BaSnO$_{3}$ (R-3), (11-20) slab, 11.4 Å thick layer / PBEsol / theoretical E$_{g}$ (direct): 2.590 eV; vs measured: bulk BaSnO3 (cubic perovskite, Pm-3m): smallest direct gap = 3.5 eV (approximate)
SnGeO$_{4}$ (I-4m2) / LDA / theoretical E$_{g}$ (direct): 1.880 eV
Ag$_{3}$Tl$_{2}$BiO$_{6}$ (C2/m), under biaxial strain of +0.8% in the (100) plane / HSE06 / theoretical E$_{g}$ (direct): 2.463 eV / E$_{strain}$: 0.716 meV atom⁻¹ / average in-plane stress (tensile positive): 0.855 GPa
GaAl4As5 (I-4m2), +2% uniaxial strain along [110] / r2SCAN / theoretical E$_{g}$ (direct): 1.715 eV
SrPbTeO6 (P312) / PBEsol / theoretical E$_{g}$ (direct): 1.911 eV
Li2SrAg2P2 (R-3m), (10-11) surface, 7.4 Å film / PBEsol / theoretical E$_{g}$ (direct): 0.214 eV
Sb$_{2}$SSe$_{2}$, free-standing 2D crystal, double layer, interlayer rotation 180°, Se at the S top site / MGGAC / theoretical E$_{g}$ (direct): 0.776 eV
Sr$_{2}$ScSbO$_{6}$ (I4/m), under biaxial strain of +0.8% in the (110) plane / r²SCAN+rVV10 / theoretical E$_{g}$ (direct): 4.458 eV
GaVO$_{4}$ (I-4) / HISS / theoretical E$_{g}$ (direct): 6.088 eV
zinc-blende ZnSe (F-43m), +4.5% uniaxial strain along [110] / PBEsol / theoretical E$_{g}$ (direct): 1.062 eV; vs measured: unstrained ZnSe (zincblende, F-43m): band gap = 2.67 eV
LiNaCl2 (I-42d) / HSE06 / theoretical E$_{g}$ (direct): 6.577 eV
C$_{5}$H$_{3}$ClN$_{2}$O$_{2}$ (P1), at 6 GPa / DSH / theoretical E$_{g}$ (direct): 4.567 eV
BaO2 (Cmcm), -1.2% uniaxial strain along [010] / B3LYP / theoretical E$_{g}$ (direct): 4.669 eV
Cu$_{2}$Ga$_{2}$STe$_{3}$ (C2) / HSE06 / theoretical E$_{g}$ (direct): 1.451 eV
C$_{6}$H$_{18}$BGaO (P2$_{1}$/c) / HSE06+D3 / theoretical E$_{g}$ (direct): 6.849 eV
Pb$_{2}$Sn$_{2}$HgS$_{5}$ (Cm), under biaxial strain of +1% in the (001) plane / HSE06 / theoretical E$_{g}$ (direct): 1.079 eV / harmonic average of the effective mass of holes over crystal directions: 0.381 m₀ / E$_{strain}$: 0.808 meV atom⁻¹ / average in-plane stress (tensile positive): 0.538 GPa
Ba$_{2}$PbO$_{2}$S$_{2}$ (P2$_{1}$/m) / r2SCAN / theoretical E$_{g}$ (direct): 1.636 eV
Ga$_{2}$AlPAs$_{2}$ (Imm2) / GW (G0W0 from r²SCAN) / theoretical E$_{g}$ (direct): 2.150 eV
Y$_{2}$Se$_{3}$ (P-3m1) / HISS / theoretical E$_{g}$ (direct): 2.658 eV / harmonic average of the effective mass of holes over crystal directions: 0.300 m₀ / median optical transition energy: 5.583 eV
SnO$_{2}$ (Fd-3m) / GW (G0W0 from HSE06) / theoretical E$_{g}$ (direct): 4.571 eV; vs measured: SnO2 (rutile, P42/mnm): band gap = 3.5 eV
SnSi$_{5}$ (I-4m2), +3% uniaxial deformation along [001] / LDA / theoretical E$_{g}$ (direct): 0.357 eV
delafossite ScCuO2 (R-3m), +1% biaxial strain in the (11-20) plane / r²SCAN0 / theoretical E$_{g}$ (direct): 4.709 eV / E$_{strain}$: 2.797 meV atom⁻¹ / average in-plane stress (tensile positive): 3.515 GPa; vs measured: unstrained ScCuO2 (3-layer polytype, R-3m): optical gap = 3.88 eV (powder, UV-vis absorption spectra)
Mg$_{4}$Mo$_{3}$WN$_{8}$ (Imm2), -3% equibiaxial strain in (001), other strain components zero / GW (G0W0 from r²SCAN) / theoretical E$_{g}$ (direct): 2.057 eV
CsK$_{2}$InCl$_{6}$ (R3), +2% equibiaxial strain in (0001), other strain components zero / HSE06 / theoretical E$_{g}$ (direct): 5.275 eV